Laboratory data

[lab-measured] BiH36C6I6N6Cl3 (Cmme, 232 atoms per cell, 100 K, diffraction): volume of the conventional unit cell = 3261 Å³, or 14.05 Å³ per atom